DFT results

Task: estimate the DFT-PBEsol result for Mg3STe2 [I-4m2].
Answer: static dielectric constant ε0 7.9

Task: estimate the DFT-r2SCAN result for BiO8SmV2 [I-4m2].
Answer: static dielectric constant ε0 25.3

Q: What does DFT-r2SCAN give for AsCuP [P21/c]?
A: The static dielectric constant ε0 is 16.5.

Q: What does r2SCAN+rVV10 give for CsCuMgS2 [I-4m2]?
A: The static dielectric constant ε0 is 8.5.

Task: estimate the DFT-PBEsol result for O4SiSn [Cmmm] ((010)-plane biaxial strain: +0.75%).
Answer: static dielectric constant ε0 13.2

Q: What does r2SCAN+D4 give for ZrCl4 [Cmmm]?
A: The static dielectric constant ε0 is 13.7.

Q: What does DFT-r2SCAN give for InO3Y [R3c]?
A: The static dielectric constant ε0 is 13.5.
In experiments on InO3Y (P63cm), the static permittivity is 10 (295 K, impedance spectroscopy).

Task: estimate the DFT-r2SCAN result for Ca2CuLiP2 [Pnma].
Answer: static dielectric constant ε0 21.9

Task: estimate the DFT-PBEsol result for Al3AsP2 [Imm2] (keeping the Ga3P2As lattice).
Answer: static dielectric constant ε0 10.8

Q: What does DFT-PBE give for Al2PAs [R3m]?
A: The static dielectric constant ε0 is 11.0.

Q: What does DFT-PBEsol give for cubic Cl2Sr?
A: The static dielectric constant ε0 is 7.8.
In experiments on it, the static permittivity is 9.19 (298 K).

Task: estimate the DFT-r2SCAN result for Be2O4Si [R-3].
Answer: static dielectric constant ε0 5.9
In the lab, it shows a static permittivity of 6.22.

Task: estimate the r2SCAN+rVV10 result for YCuS2 [P21/c].
Answer: static dielectric constant ε0 17.4

Task: estimate the DFT (LDA) result for BaCdFP [P4/nmm] ((001) biaxial strain, ε∥ = +4.5%, ε⊥ = 0) (remark: doubtful).
Answer: static dielectric constant ε0 24.9

Q: What does DFT-PBEsol give for BrCl4Na5 [R-3m] ((0001)-plane biaxial strain: -1.5%)?
A: The static dielectric constant ε0 is 5.8.

Q: What does DFT-PBEsol give for HLiS [Pmc21]?
A: The static dielectric constant ε0 is 5.3.

Task: estimate the DFT (LDA) result for AlInO3 [R3c].
Answer: static dielectric constant ε0 12.8

Q: What does DFT-r2SCAN give for SnS2 [I-42d] (+2.4% biaxial strain in the (001) plane)?
A: The static dielectric constant ε0 is 8.2.
When unstrained SnS2 (P-3m1) is measured, the static permittivity is 17.8 (in the basal plane, infrared reflectivity).

Task: estimate the DFT-r2SCAN result for schiavinatoite (BNbO4).
Answer: static dielectric constant ε0 16.8

Q: What does DFT-PBE give for BrCl3Na4 [I4/mmm]?
A: The static dielectric constant ε0 is 7.0.

Task: estimate the r2SCAN+rVV10 result for BiPo3Sc [C2/m].
Answer: static dielectric constant ε0 33.3

Q: What does DFT-PBEsol give for Ge2N4Sn [I-42d] (remark: doubtful)?
A: The static dielectric constant ε0 is 16.8.

Q: What does DFT-PBE give for AlGaN2 [P3m1] ((11-20) biaxial strain, ε∥ = -2.4%, ε⊥ = 0)?
A: The static dielectric constant ε0 is 9.2.

Q: What does r2SCAN+rVV10 give for As2BKNa2 [I4/mmm]?
A: The static dielectric constant ε0 is 10.2.